Calculated properties

Q: What does r²SCAN+rVV10 with HSE06 band edges give for the H interstitial in ordered InAs0.75P0.25 [Pmm2]?
A: The transition level above valence band (+1/0) is 0.63 eV and the transition level below conduction band (+1/0) is 0.00 eV.

Q: What does r2SCAN meta-GGA give for MgIn15Sn4 [P4/mmm]?
A: The reflectance (450 nm) is 88 %, the reflectance (550 nm) is 89 %, the reflectance (633 nm) is 88 % and the reflectance (650 nm) is 88 %.

Q: What does r2SCAN meta-GGA give for perovskite CsCaF3?
A: The density is 4.15 g/cm³, the energy above competing phases is -11 meV/atom and the cohesive energy is 4.81 eV/atom.

Task: estimate the DFT-LDA result for Ru4IrCoSi2 [P-4m2] (remark: doubtful: it includes the strain energy of another functional's geometry).
Answer: formation energy -0.02 eV/atom

Q: What does r²SCAN+U give for K2MgPu3O12 [P-1]?
A: The other spins edge below the valence band top is 0.33 eV and the other spins edge above the conduction band bottom is 0.15 eV.

Q: What does r²SCAN+rVV10 give for TiMo2Se2S4 [P3m1]?
A: The formation energy is -0.99 eV/atom.

Task: estimate the r2SCAN meta-GGA result for WFeCo2 [Fm-3m].
Answer: states at Fermi level with spin-orbit coupling 0.60 per eV per atom and cohesive energy with spin-orbit coupling 5.26 eV/atom

Q: What does r2SCAN meta-GGA give for Ti4MnN2 [Cmcm]?
A: The net magnetic moment is 0.00 μB/atom.

Q: What does r²SCAN+SOC give for hole transport in Ba4AgSb3O12 [Im-3m] (remark: The undoped crystal's own electrons and holes change the coefficient by 10 μV/K or more up to 10¹⁹ per cm³ at 600 K and up to 10²⁰ at 900 K, and the second set's often at heavier doping and lower temperature too. Those values, of which some even have their sign reversed, hang on the gap, and on giving electrons and holes the same relaxation time. r2SCAN usually makes a gap too narrow. HSE06 gives these bands a gap of 1.23 eV)?
A: The Seebeck coefficient at 600 K (doping 1e+18 per cm³) is -151 μV/K, the Seebeck coefficient at 600 K (doping 1e+19 per cm³) is 425 μV/K, the Seebeck coefficient at 600 K (doping 1e+20 per cm³) is 324 μV/K and the Seebeck coefficient at 600 K (doping 1e+21 per cm³) is 155 μV/K.

Task: estimate the r2SCAN meta-GGA result for NiPt5Sb [P4/mmm].
Answer: volume 16.5 Å³/atom

Q: What does r²SCAN+rVV10 give for Ba7InBi2O2 [I4/mmm]?
A: The density is 5.98 g/cm³.

Q: What does r²SCAN+D3(BJ) give for YTeI [Pmmn]?
A: The lowest optical phonon at the zone centre (negative if imaginary) is 43.56 cm⁻¹.

Task: estimate the r2SCAN meta-GGA result for HgIrF6 [R-3].
Answer: mean spins with what they induce (Ir) 1 μB

Task: estimate the r2SCAN meta-GGA result for Pd2SbTe [P-6m2].
Answer: volume 21.3 Å³/atom

Task: estimate the r2SCAN meta-GGA result for Fe3Ga4 [C2/m].
Answer: highest phonon frequency 294 cm-1, mean phonon frequency 177 cm-1, Debye temperature of the mean phonon frequency 339 K, widest phonon gap 0 cm-1, zero point energy 32.8 meV/atom and isochoric specific heat at 298 K 0.365 J/(g K)
In the lab, it shows a Debye temperature of 230 K (base-centred monoclinic, calorimetric, specific heat).

Q: What does r2SCAN meta-GGA give for Rh2Sn [Pnma]?
A: The interband ε2 (3 eV) is 12 and the interband ε2 (5 eV) is 7.8.

Q: What does r²SCAN+U give for CoIrO4 [Cmmm]?
A: The mean Bader basin volume (Co) is 8.1 Å³, the mean Bader basin volume (Ir) is 11.1 Å³ and the mean Bader basin volume (O) is 10.8 Å³.

Task: estimate the r2SCAN meta-GGA result for Al2CrS4 [Imma].
Answer: elastic constant (C11) 165 GPa, elastic constant (C12) 42.7 GPa, elastic constant (C13) 66.3 GPa, elastic constant (C22) 174 GPa, elastic constant (C23) 72.8 GPa and elastic constant (C33) 117 GPa

Task: estimate the r2SCAN meta-GGA result for Cu2NiSe2 [Ibam].
Answer: nearest neighbours (Ni–Se) 2.41 Å and nearest neighbours (Cu–Se) 2.44 Å

Q: What does r2SCAN meta-GGA give for a zinc-blende SiC(100) slab (outermost layer C, subsurface Si)?
A: The work function is 4.81 eV.
Measurements on SiC (3C, F-43m) find a work function of 5.2 eV (300 K).

Task: estimate the HSE06 hybrid DFT result for Mg on the Cu site in Cu2HgSiTe2Se2 [C2].
Answer: transition level above valence band (+1/0) 0.84 eV and transition level below conduction band (+1/0) 0.00 eV

Task: estimate the r2SCAN meta-GGA result for CsBH4 [P4_2/nmc].
Answer: electron density of states mass 1.8 m_e, effective density of conduction states at 300 K 6.3e+19 per cm³, distance to the next conduction band 0.00 eV, hole mass 3.7 m_e, hole density of states mass 15 m_e and effective density of valence states at 300 K 1.4e+21 per cm³

Q: What does DFT (PBEsol) give for Co2In2Cu [R3m]?
A: The density is 9.116 g/cm³, the mean distance to the nearest neighbour is 2.571 Å, the lattice constant a is 2.924 Å, the lattice constant c is 30.34 Å and the mean distance from the In site to its 12 nearest neighbours is 2.802 Å.

Task: estimate the r2SCAN meta-GGA result for Mg2Pt3In [Cmmm].
Answer: elastic constant (C11) 225 GPa, elastic constant (C12) 113 GPa, elastic constant (C13) 117 GPa, elastic constant (C22) 222 GPa, elastic constant (C23) 116 GPa and elastic constant (C33) 215 GPa